DFT results

According to r²SCAN+rVV10, trigonal Ag2UCl6 in P-3 has a B0 of 52 GPa. According to r²SCAN+rVV10, CdZnTe2 in P-4m2 has an E_f of -0.51 eV/atom. At the DFT-PBEsol level, monoclinic Li2Co2GeS5 in C2 shows a density of 3.33 g/cm³. At the SevenNet-l3i5 (machine-learned potential) level, Y4SbAsS3 in P-6m2 shows an arithmetic mean of the Voigt and Reuss shear moduli of 18.41 GPa, a VRH-averaged elastic modulus E of 50.12 GPa, an elastic stiffness constant C11 of 80.96 GPa, an elastic stiffness constant C12 of 61.58 GPa, an elastic stiffness constant C13 of 38.82 GPa and an elastic stiffness constant C33 of 101.8 GPa. At the DFT-r2SCAN level, ScO in Fm-3m shows a width of the transparency window above the lowest plasmon of 2.75 eV, an energy width of the hyperbolic regime of 0.00 eV, a C*ab of 4, a CIE L* of 96, an a* value of 0.00 and a CIE b* of 4. At the anisotropic Eliashberg theory in PBEsol level, hexagonal SrPdC3 in P6/mmm shows an anisotropic Eliashberg Tc of 0.5 K. At the VASP (PBEsol with hybrid band edges) level, GaSb with 40% AlSb, doped with 10^18 cm⁻³ Zn, grown at 520 °C with anion share 0.5 and 10^−3 bar of hydrogen, annealed at 350 °C shows a log10 of the hole concentration in cm⁻³ of 17.92, a log10(compensating charge concentration [cm^-3]) of 13.51, a log10 concentration at the solubility limit (at./cm³) of 19.79 and a chemical-potential supersaturation of -0.599 eV. According to DFT-HSE06, tetragonal Bi3O2SI3 in P4mm has a calculated band gap Eg of 1.15 eV. At the DFT-PBEsol level, zinc-blende cadmium telluride (+3% uniaxial strain along [001], other dimensions held) shows a calculated band gap Eg of 0.50 eV. Measurements on unstrained CdTe (F-43m) find a band gap of 1.5 eV (bulk). At the DFT-PBEsol level, the (100) surface of tetragonal LaSbTe in P4/nmm (10.9 Å film) shows a surface energy γ of 0.92 J/m2. At the r²SCAN+rVV10 level, monoclinic Cs2BeHBr3 in P21/c shows a magnetic moment per atom of 0.00 μ_B/atom. According to DFT-PBE, hexagonal ThZn2 in P6/mmm has a density of 9.29 g/cm³, an energy relative to competing phases of 8 meV atom⁻¹, a cohesive energy of 3.11 eV/atom and a Fermi-level density of states of 1.04 per eV per atom. According to DFT-HSE06, orthorhombic AlSCl in Pca21 has a calculated band gap Eg of 5.65 eV. At the DFT-HSE06 level, rhombohedral K2Sn(BO3)2 in R-3m shows a calculated smallest direct band-gap energy Eg,dir of 4.35 eV. According to DFT-PBEsol, rhombohedral Ga5Al2SbAs6 in R3m (at 8 GPa) has a calculated band gap Eg of 0.19 eV. According to DFT-PBEsol, A15 Nb3Sb has an electrical resistivity at 300 K of 62.9 μΩ·cm. Experiment gives it a resistivity of 72 μΩ cm (single crystal, 300 K, four-probe ac).